Simulation summary

r2SCAN+rVV10 run on amorphous In19Se64Si17 (remark: a learned potential made the glass) finished: phonon entropy Sph (T = 300 K) = 4.62 k_B per atom, zero point energy EZP = 31.9 meV per atom
r2SCAN run on Y4TiSi2O9F6 (space group Cmcm, No. 63) finished: S_vib(50 K) = 20 J/(mol K), S_vib(100 K) = 90 J/(mol K), S_vib(200 K) = 260 J/(mol K), S_vib(298 K) = 409 J/(mol K), S_vib(600 K) = 733 J/(mol K), S_vib(1000 K) = 997 J/(mol K)
r2SCAN+rVV10 run on Cs2AgCrS4 (space group Fddd) finished: energy above the ground-state hull = 70 meV per atom, crystal binding energy relative to isolated atoms = 3.51 eV/atom, DOS at EF = 0.54 per eV per atom, Sommerfeld parameter γ from the bare DOS at EF = 10.16 mJ/(mol K²), crystallographic density Dx = 3.92 g/cm³
r2SCAN run on BaPt2S3 (space group P41212) finished: CV,m at 50 K = 51.0 J/(mol K), CV,m at 100 K = 85.8 J/(mol K), CV,m at 200 K = 121.2 J/(mol K), CV,m at 298 K = 135.0 J/(mol K), CV,m at 600 K = 145.8 J/(mol K), CV,m at 1000 K = 148.2 J/(mol K)
PBEsol+DMFT run on ZrTiSe4 (space group P2/m, No. 10), uniaxial strain ∥ [010]: -3%, transverse dimensions constant finished: γ = 1.644 mJ/(mol K²)
r2SCAN+U+rVV10 run on MoF5 (space group C2/m, No. 12) finished: CV,m at 50 K = 31.8 J/(mol K), CV,m at 100 K = 67.8 J/(mol K), CV,m at 200 K = 102.6 J/(mol K), CV,m at 298 K = 120.0 J/(mol K), CV,m at 600 K = 139.8 J/(mol K), CV,m at 1000 K = 145.8 J/(mol K)
r2SCAN+rVV10 run on Pt2CrSe6 (space group C2/m, No. 12) finished: CV,m at 50 K = 64.8 J/(mol K), CV,m at 100 K = 144.9 J/(mol K), CV,m at 200 K = 198.9 J/(mol K), CV,m at 298 K = 212.4 J/(mol K), CV,m at 600 K = 221.4 J/(mol K), CV,m at 1000 K = 223.2 J/(mol K)
r2SCAN run on Ba2Au4In2Ga (space group I4/mmm) finished: energy above the ground-state hull = 122 meV per atom, crystal binding energy relative to isolated atoms = 3.38 eV/atom, DOS at EF = 0.43 per eV per atom, Sommerfeld parameter γ from the bare DOS at EF = 9.18 mJ/(mol K²), crystallographic density Dx = 9.64 g/cm³, DFT+SOC formation energy = -0.543 eV/atom
PBEsol+DMFT run on Ti2AgIn (space group P4/mmm, No. 123) finished: γ = 20.416 mJ/(mol K²)
r2SCAN run on MnGa2Se4 (space group I-4) finished: average atomic volume at room temperature = 25.40 A^3/atom, mass density at room temperature = 4.77 g/cm³, bulk modulus K0 in the static approximation = 39 GPa, B(0 K) = 38 GPa, B(300 K) = 38 GPa, heat capacity at constant pressure (T = 300 K) = 165.9 J/(mol K) [measured: volume = 24.76 Å³/atom (diffraction), bulk modulus = 44 GPa (low-pressure tetragonal phase, high-pressure X-ray diffraction)]
r2SCAN run on CaGa2As2 (space group R-3m, No. 166) finished: S_vib(50 K) = 17.0 J/(mol K), S_vib(100 K) = 57.5 J/(mol K), S_vib(200 K) = 125.0 J/(mol K), S_vib(298 K) = 170.5 J/(mol K), S_vib(600 K) = 255.0 J/(mol K), S_vib(1000 K) = 318.5 J/(mol K)
PBEsol+DMFT run on NbPt3 (space group P4/mmm, No. 123) finished: γ = 7.784 mJ/(mol K²)
r2SCAN+rVV10, harmonic, at constant volume run on CaCdZn2Se4 (space group I-42m, No. 121) finished: r2SCAN harmonic phonon heat capacity at 298 K = 190.4 J/(mol K)
PBEsol+DMFT run on Hf2ZrTi3N6 (space group C2/m, No. 12), at 12 gigapascals finished: γ = 10.94 mJ/(mol K²)
r2SCAN run on TiCu3Al (space group Cmcm, No. 63) finished: energy above the ground-state hull = 19 meV per atom, crystal binding energy relative to isolated atoms = 4.24 eV/atom, DOS at EF = 0.43 per eV per atom, Sommerfeld parameter γ from the bare DOS at EF = 5.00 mJ/(mol K²), crystallographic density Dx = 6.79 g/cm³
r2SCAN run on Sc2MgHfP4 (space group P2/m, No. 10) finished: energy above the ground-state hull = 44 meV per atom, crystal binding energy relative to isolated atoms = 5.07 eV/atom, DOS at EF = 0.11 per eV per atom, Sommerfeld parameter γ from the bare DOS at EF = 2.16 mJ/(mol K²), crystallographic density Dx = 4.63 g/cm³, DFT+SOC formation energy = -1.359 eV/atom
PBEsol+DMFT run on Co2HfGa (space group P4/mmm) finished: γ = 7.636 mJ/(mol K²)
PBEsol+DMFT run on NbPtIn (space group P-62m, No. 189) finished: γ = 7.407 mJ/(mol K²)
r2SCAN+rVV10 run on CrTi3Te8 (space group R-3m, No. 166) finished: energy above the ground-state hull = 14 meV per atom, crystal binding energy relative to isolated atoms = 3.92 eV/atom, DOS at EF = 0.29 per eV per atom, Sommerfeld parameter γ from the bare DOS at EF = 8.2 mJ/(mol K²), crystallographic density Dx = 6.03 g/cm³, DFT+SOC formation energy = -0.703 eV/atom
r2SCAN run on AuSb2O6 (space group P4_2/mnm, No. 136) finished: energy above the ground-state hull = 109 meV per atom, crystal binding energy relative to isolated atoms = 3.86 eV/atom, DOS at EF = 0.16 per eV per atom, Sommerfeld parameter γ from the bare DOS at EF = 3.42 mJ/(mol K²), crystallographic density Dx = 8.02 g/cm³, DFT+SOC formation energy = -1.011 eV/atom
r2SCAN run on CaPtCuGa2 (space group P4/nmm, No. 129) finished: energy above the ground-state hull = 18 meV per atom, crystal binding energy relative to isolated atoms = 4.13 eV/atom, DOS at EF = 0.41 per eV per atom, Sommerfeld parameter γ from the bare DOS at EF = 4.85 mJ/(mol K²), crystallographic density Dx = 7.97 g/cm³, DFT+SOC formation energy = -0.653 eV/atom
r2SCAN run on Hf3Se4 (space group C2/m, No. 12) finished: energy above the ground-state hull = 76 meV per atom, crystal binding energy relative to isolated atoms = 5.52 eV/atom, DOS at EF = 0.44 per eV per atom, Sommerfeld parameter γ from the bare DOS at EF = 7.28 mJ/(mol K²), crystallographic density Dx = 9.20 g/cm³, DFT+SOC formation energy = -1.347 eV/atom
r2SCAN+rVV10 run on amorphous Ga0.95Zn0.05O1.475 (remark: a learned potential made the glass) finished: phonon entropy Sph (T = 300 K) = 2.30 k_B per atom, zero point energy EZP = 71.0 meV per atom
r2SCAN run on Y2Zr3Ni4 (space group P2_1/c, No. 14) finished: energy above the ground-state hull = 49 meV per atom, crystal binding energy relative to isolated atoms = 5.22 eV/atom, DOS at EF = 0.86 per eV per atom, Sommerfeld parameter γ from the bare DOS at EF = 18.36 mJ/(mol K²), crystallographic density Dx = 6.67 g/cm³
r2SCAN run on MoMnGe (space group I4/mmm) finished: energy above the ground-state hull = 112 meV per atom, crystal binding energy relative to isolated atoms = 4.31 eV/atom, DOS at EF = 0.49 per eV per atom, Sommerfeld parameter γ from the bare DOS at EF = 3.48 mJ/(mol K²), crystallographic density Dx = 8.44 g/cm³
r2SCAN run on Ba2GaSn3 (space group Pmm2, No. 25) finished: energy above the ground-state hull = 81 meV per atom, crystal binding energy relative to isolated atoms = 3.39 eV/atom, DOS at EF = 0.56 per eV per atom, Sommerfeld parameter γ from the bare DOS at EF = 7.86 mJ/(mol K²), crystallographic density Dx = 5.68 g/cm³, DFT+SOC formation energy = -0.605 eV/atom
r2SCAN run on Sc3RuGa2Al3 (space group P-62m, No. 189) finished: energy above the ground-state hull = 0.0 meV per atom, crystal binding energy relative to isolated atoms = 4.59 eV/atom, DOS at EF = 0.42 per eV per atom, Sommerfeld parameter γ from the bare DOS at EF = 9.00 mJ/(mol K²), crystallographic density Dx = 4.79 g/cm³
r2SCAN+rVV10 run on V2Se9 (space group C2/c) finished: CV,m at 50 K = 92 J/(mol K), CV,m at 100 K = 174 J/(mol K), CV,m at 200 K = 236 J/(mol K), CV,m at 298 K = 256 J/(mol K), CV,m at 600 K = 270 J/(mol K), CV,m at 1000 K = 273 J/(mol K)
PBEsol+DMFT run on TiZr2C2 (space group Immm, No. 71) finished: γ = 6.775 mJ/(mol K²)
r2SCAN run on Zr5Zn2Bi (space group I4/mcm, No. 140) finished: energy above the ground-state hull = 53 meV per atom, crystal binding energy relative to isolated atoms = 4.51 eV/atom, DOS at EF = 0.63 per eV per atom, Sommerfeld parameter γ from the bare DOS at EF = 11.84 mJ/(mol K²), crystallographic density Dx = 7.69 g/cm³, DFT+SOC formation energy = -0.288 eV/atom
PBEsol+DMFT run on V3Mn2ReCo3Pt3 (space group P-1, No. 2) finished: γ = 99.66 mJ/(mol K²)
PBEsol+DMFT run on β-MnB finished: γ = 19.544 mJ/(mol K²) [measured: Sommerfeld coefficient = 5.48 mJ/(mol K²)]